DFT results

r2SCAN meta-GGA predicts that LaHf$_{2}$Ni$_{9}$ (R$\bar{3}$m) has a volume scaling exponent of the magnetic moment of 4.20 and a K of 171 GPa.
r2SCAN meta-GGA gives NiRh$_{6}$Ga (C2/m) a volume scaling exponent of the magnetic moment of 2.60 and a K of 247 GPa.
r²SCAN+rVV10 gives Y6FeBi2 (P-62m) a volume scaling exponent of the magnetic moment of 0.65 and a K of 58.7 GPa.
r2SCAN meta-GGA gives Ti$_{4}$Nb$_{3}$Pd (Pmmm) a volume scaling exponent of the magnetic moment of 8.73 and a K of 131 GPa.
As measured, Sr2VO4 (I4/mmm) has a bulk modulus of 135 GPa (powder, Vinet fit). r²SCAN+U gives α-Sr2VO4 (I4/mmm) a volume scaling exponent of the magnetic moment of 0.59 and a K of 129 GPa.
r2SCAN meta-GGA predicts that Lu2Nb2O7 (Fd-3m) has a volume scaling exponent of the magnetic moment of 1.72 and a K of 196 GPa.
r2SCAN meta-GGA gives Sc$_{4}$Mg$_{3}$Au (P4/mmm) a volume scaling exponent of the magnetic moment of 2.73 and a K of 60.4 GPa.
r2SCAN meta-GGA predicts that Y$_{2}$CoAl$_{3}$ (R$\bar{3}$m) has a volume scaling exponent of the magnetic moment of 1.24 and a K of 85.9 GPa.
r2SCAN meta-GGA predicts that Ca$_{9}$In$_{3}$O$_{2}$ (C2/m) has a volume scaling exponent of the magnetic moment of 0.75 and a K of 41.4 GPa.
r2SCAN meta-GGA gives AgIrAsO$_{6}$ (P$\bar{3}$1c) a volume scaling exponent of the magnetic moment of 3.35 and a K of 72.0 GPa.
r2SCAN meta-GGA predicts that Mn$_{2}$NiAuN (P4/mmm) has a volume scaling exponent of the magnetic moment of 0.63 and a K of 155 GPa.
r2SCAN meta-GGA gives Ba$_{2}$Cu$_{2}$RhF$_{12}$ (P$\bar{1}$) a volume scaling exponent of the magnetic moment of 0.02 and a K of 62.7 GPa.